First-principles data

compound, space group, case, experiment, method, intrinsic resistivity at 300 K [μΩ·cm]
Ti2Li, I4/mmm, -, -, PBEsol, 26.6
anti-CdI2-type silver oxide, -, -, -, PBEsol, 35.2
Nb4Al2CN, #164, -, -, PBEsol, 29.5
ScIrGe, #62, -, -, PBEsol, 86.8
LiAg7, #225, -, -, r2SCAN, 3.0
La2ThAl, #63, -, -, PBEsol, 173.0
Li6TlPo, #166, -, -, PBEsol, 52.2
B2 YMg, #221, -, -, r2SCAN, 31.3
beta-strontium disilicide, -, -, -, PBEsol, 30.2
PdCuAuZn, #47, -, -, PBEsol, 4.9
rock-salt yttrium arsenide, #225, -1.5% (001) biaxial strain, -, PBEsol, 18.2
CsCl-type TiRu, -, -, -, r2SCAN, 5.3
δ-Al3Ni2, -, at p = 4 GPa, -, PBEsol, 4.8
ZrTaSi2, P4/mmm, -, -, PBEsol, 45.0
Ti, P6/mmm, at 8 GPa, "Ti (phase not stated) at ambient pressure: resistivity = 42 μΩ cm (273 K, bulk metal)", r2SCAN, 47.7
LaRh2Si2, #139, cell parameters taken from LaCu2Si2, -, PBEsol, 26.5
D019 Ni3Zr, #194, -, -, PBEsol, 20.9
A15 Nb3Os, -, -, -, PBEsol, 25.8
fluorite-type lanthanum dihydride, #225, "biaxially strained by +1% in the (001) plane, cell otherwise fixed", unstrained LaH2 (Fm-3m): resistivity = 30 μΩ cm (295 K), PBEsol, 16.9
TaMo2, #164, -, -, r2SCAN, 4.8
LaZn2Ga2, #139, -, -, r2SCAN, 13.8
Li2PdAu2, R-3m, -, -, r2SCAN, 3.8
B2 YCu, -, -, -, r2SCAN, 18.8
PtCu3, #47, -, "PtCu3 (disordered fcc (A1), Fm-3m): resistivity = 1.8 μΩ cm (298 K, phonon part only, residual resistivity subtracted)", PBEsol, 3.3
LuRh, #221, -, -, r2SCAN, 3.5
Li3In, #123, -, -, PBEsol, 17.2
Ti2SiC MAX phase, -, -, -, PBEsol, 14.1
PtAg, R-3m, on the lattice of PtCu, -, PBEsol, 2.0
BaPtSb, P-6m2, -, -, PBEsol, 54.6
SrPd2P2, I4/mmm, -, -, PBEsol, 19.6
shandite-type Ni3Sn2S2, -, under uniaxial strain of +2.4% in the [0001] direction, "unstrained Ni3Sn2S2 (R-3m): resistivity = 40 μΩ cm (polycrystal, 98% dense, 300 K, Linseis LSR3-800)", PBEsol, 49.3
Ni3Cu3Sn2, #187, -, -, PBEsol, 10.5